* Ag3ZnF8 (space group Cm): r²SCAN (remark: without LO-TO splitting) maximum zone-center phonon frequency (no LO-TO splitting) 530 cm^-1
* CsAuCl4 (space group C2/c), electrons: r2SCAN + spin-orbit coupling Seebeck coefficient at 900 K and a carrier concentration of 1e+18 cm⁻³ -765 μV/K, Seebeck coefficient at 900 K and a carrier concentration of 1e+19 cm⁻³ -567 μV/K, Seebeck coefficient at 900 K and a carrier concentration of 1e+20 cm⁻³ -368 μV/K, Seebeck coefficient at 900 K and a carrier concentration of 1e+21 cm⁻³ -166 μV/K
* GaAl2N3 (space group Cm): HSE calculated minimum direct band gap 4.72 eV, calculated band gap with SOC 4.72 eV [measured: GaAl2N3 (alloy, P63mc): band gap = 4.87 eV (film, optical transmittance and reflectance)]
* C11H12O5S (space group P-1): r2SCAN+rVV10 conduction-band effective mass 2.80 mₑ
* Zr2Ni2Ga (space group P4/mbm): r²SCAN absorption cross section per unit volume of a small sphere in water from 400 to 700 nm 12 μm²/μm³, absorption cross section per unit volume of a small sphere in water from 700 to 1350 nm 4.5 μm²/μm³
* K2Mg2Si2O7 (space group P-31m): r²SCAN r2SCAN-BTE phonon thermal conductivity at 300 K, maximised over all directions 8.91 W m-1 K-1
* NaLuS2 (space group R-3m), Mg_Lu: r2SCAN with HSE06 band edges (0/-) level relative to the valence band maximum 0.41 eV, (0/-) level's depth below the conduction band minimum 2.87 eV
* Ti2I2BrCl (space group Pmn21): r2SCAN+U+rVV10 magnitude of the Ti spin magnetic moment with spin-orbit coupling 1.56 μ_B
* perovskite LaPdO3, (010)-oriented surface, terminated by LaO over O and, on the other side, terminated by O over Pd: r²SCAN average surface energy of the two slab faces 1.50 J/m², directionally averaged mean tensile surface stress f 3.1 N/m
* ε1-Cu3Ge (space group Pmmn), (021) surface: GGA-PBEsol γ_surf 1.2 J/m²
* Y2RhSn (space group P21/m), (100)-oriented surface, 17.4 Å film: GGA-PBEsol γ_surf 1.1 J/m²
* La2PdInO6 (space group P21/c): r²SCAN paramagnetic Curie–Weiss temperature -26 K